At the r2SCAN meta-GGA level, C15 LaRh$_{2}$ (in the unit cell of LaPt$_{2}$) shows an electron-phonon coupling strength λ of 0.349 and an electronic MFP λ$_{e}$ (T = 300 K) of 5.517 nm.

According to PW91, rhombohedral Ge1 Mg1 N2 (R$\bar{3}$m, #166) ((0001)-plane biaxial strain: +1.5%) has a mean atomic volume of 10.0 Å³/atom.

At the a learned potential, harmonic, on a structure that the potential relaxed and DFT didn't level, tetragonal Ca1 K2 S4 Sn1 (I$\bar{4}$2m, #121) shows a lowest Γ-point optical phonon frequency from a machine-learned potential (negative if imaginary) of 85 cm-1, a maximum phonon frequency at Γ from a machine-learned interatomic potential (no NAC) of 356 cm-1, a lowest phonon frequency at cell-doubling wavevectors from a machine-learning potential (negative if imaginary) of -57 cm-1, a most negative phonon frequency (MLIP, 0 if no imaginary modes) of -57 cm-1 and a highest phonon frequency from a machine-learned interatomic potential of 376 cm-1.

At the r2SCAN, of the electrons alone, at long wavelengths level, orthorhombic Na4 O24 Ti11 (Cmcm, #63) shows a n of 2.200 and a birefringence of 0.261.

According to HSE06 hybrid DFT, rhombohedral As1 Lu1 O3 (R$\bar{3}$, #148) has a calculated minimum direct energy gap of 5.04 eV.

According to r2SCAN meta-GGA, cubic Bi1 Pt1 Sb1 (P2$_{1}$3, #198) has an integrated solar absorptance A$_{sol}$ of an optically flat surface of 40 %, a quasi-static Q$_{LSPR}$ (−ε$_{1}$/ε$_{2}$) at 633 nm of 0.00, a reflectivity at 633 nm of 61 %, a visible light transmittance of a film 10 nm thick of 12 % and a polarised reflectance contrast ΔR at 633 nm of 0 points.

According to PBEsol with the coupling to phonons, Ra2Pt (P-3m1) has a γ of 3.02 mJ/(mol K²).

According to HSEsol, BaCdS2 (I-42d) has a calculated minimum direct energy gap of 2.67 eV, a density of 4.80 g/cc and a formation energy ΔE$_{cp}$ relative to the most competing phases of 122 meV atom⁻¹.

According to HSE06 hybrid DFT, triclinic NaNbSi$_{2}$O$_{7}$·3H$_{2}$O (P1, #1) has a calculated band gap E$_{g}$ of 5.23 eV.

At the r2SCAN meta-GGA level, tetragonal C4 Ti1 V3 (I4/mmm, #139) shows a ΔH$_{f}$ of -0.64 eV atom⁻¹.

At the r2SCAN+rVV10 level, trigonal In1 Li1 P2 Se6 (P$\bar{3}$1c, #163) shows a density of 4.55 g/cc, a formation energy ΔE$_{cp}$ relative to the most competing phases of -30 meV atom⁻¹ and an E$_{coh}$ of 3.29 eV atom⁻¹.

At the r2SCAN meta-GGA level, rhombohedral Bi1 Na1 Se2 (R$\bar{3}$m, #166) shows a total magnetic moment per atom of 0.00 Bohr magnetons per atom.

At the PET-OMAD-S (machine-learned potential) level, pyrite-type RhSe$_{2}$ (remark: without LO-TO splitting) shows a highest optical phonon frequency at Γ of 220 cm-1.

According to DFT-LDA, a (001) film of Co (about 10 Å thick, with Pt for the outermost Co) (remark: doubtful) has a D(E) averaged from about 0.2 eV below to about 0.2 eV above E$_{F}$ of 1.211 states/eV per atom, a spin polarisation of the electronic states near the Fermi level of -59.36 % and a largest atomic spin magnetic moment of 1.734 μ_B.

At the r2SCAN meta-GGA level, monoclinic In3 S5 (C2, #5) shows a total magnetic moment per atom of 0.00 Bohr magnetons per atom.

At the RPBE against the same mixture level, tetragonal Be2 La2 O7 Ti1 (P$\bar{4}$2$_{1}$m, #113) (compare: mixture) shows a RPBE formation energy with respect to the mixture of competing phases of 23 meV atom⁻¹.

At the r2SCAN meta-GGA level, Lu2MnPd2 (Immm) shows a mean atomic volume of 20.1 Å³/atom.

At the DFT (PBE) level, hexagonal Be5 Mg1 N4 (P6$_{3}$mc, #186) shows a modulus of rigidity (G) of 129 GPa and an elastic modulus of 316 GPa.

According to PET-OMAD-S (machine-learned potential), cubic Ca1 H2 (Fm$\bar{3}$m, #225) has a v$_{L}$ (polycrystal) of 7.020 km s⁻¹, a transverse wave speed c$_{T}$ in a polycrystalline solid of 4.248 km s⁻¹ and a Debye temperature from elastic constants of 598.5 K.

Experimentally, Be1 Se1 (F-43m) has an electronic permittivity of 6.1. At the HSE06 hybrid DFT level, hexagonal Be1 Se1 (P6$_{3}$/mmc, #194) shows a high-frequency dielectric constant of 10.10, a wavenumber of the lowest optical phonon at the Γ point of -228 cm-1 and a highest Γ-point phonon frequency including LO–TO splitting of 525 cm-1.

According to r2SCAN+rVV10, Sr2CoH6I (R3m) has a mean atomic volume of 15.3 Å³/atom.

At the DFT (PBE) level, tetragonal Mn2 Pd1 Pt1 (I4/mmm, #139) shows a ΔH$_{f}$ of -0.38 eV atom⁻¹.

According to DFT (PBE), the (0001) surface plane of rhombohedral K1 O2 Ti1 (R$\bar{3}$m, #166) (alternative termination) has a specific surface energy of 1.02 J m⁻².

Experimentally, Pt (Fm-3m) has a C11 of 348.7 GPa (single crystal, 300 K, inelastic X-ray scattering), a C12 of 250.7 GPa (cubic, single crystal) and a C44 of 76.5 GPa (fcc). At the GFN1-xTB (tight binding) level, Pt (Fm-3m) shows an elastic tensor component C$_{11}$ of 198.2 GPa, an elastic tensor component C$_{12}$ of 189.4 GPa and an elastic tensor component C$_{44}$ of -20.34 GPa.

According to r2SCAN meta-GGA, trigonal Ir1 Na1 O8 S2 (P$\bar{3}$, #147) has a mean atomic volume of 12.2 Å³/atom.

Experiment gives In1 Ni4 Tm1 (F-43m) a volume of 14.25 Å³/atom (diffraction). According to r2SCAN meta-GGA, cubic In1 Ni4 Tm1 (F$\bar{4}$3m, #216) has a mean atomic volume of 13.9 Å³/atom.

In experiments on unstrained CuAlO2 (delafossite, R-3m), the thermal conductivity is 3.5 W/(m K) (298 K, bulk material). At the PET-OMAD-S (machine-learned potential) level, delafossite CuAlO$_{2}$ (R$\bar{3}$m, #166) ((0001)-plane biaxial strain: +1%) shows a lowest zone-centre optic mode frequency (negative when imaginary) of 143.8 cm-1, a directionally averaged lattice thermal conductivity κ$_{L}$ at 300 K of 40.32 W/m-K, a κ$_{L}$ (⊥ c, 300 K) of 35.66 W/m-K, a c-axis lattice thermal conductivity at 300 K of 49.63 W/m-K and an average lattice thermal conductivity of the isotopically pure crystal at 300 K of 40.81 W/m-K.

According to r2SCAN+rVV10, NaBaSb (Pnma) has a total magnetic moment per atom of 0.00 Bohr magnetons per atom.

At the r2SCAN meta-GGA level, hexagonal N3 Sn1 Ti4 (P6$_{3}$/mmc, #194) shows an rms Fermi velocity of 3.55 10⁵ m/s.

According to r2SCAN meta-GGA, tetragonal Au3 Lu2 (I4/mmm, #139) has a total magnetic moment per atom of 0.00 Bohr magnetons per atom.

At the EAM (force field) level, tetragonal Al1 Cu1 Ti2 (P4/mmm, #123) shows a modulus of rigidity (Hill average) of 27.80 GPa, a polycrystalline Young's modulus (Hill) of 75.35 GPa, an elastic tensor component C$_{11}$ of 126.3 GPa, an elastic tensor component C$_{12}$ of 52.58 GPa, an elastic tensor component C$_{13}$ of 81.98 GPa and an elastic tensor component C$_{33}$ of 96.19 GPa.

At the DFT (PBEsol) level, B2 MgY (Pm$\bar{3}$m, #221) (+2.4% [110] uniaxial strain) shows a density of 3.502 g/cc, a nearest-neighbor distance averaged over all atoms of 3.250 Å, a smallest first-neighbour distance of magnesium of 3.250 Å, a longest Mg–X distance (X = first-shell neighbor) of 3.286 Å and an average Poisson strain of -0.604 %.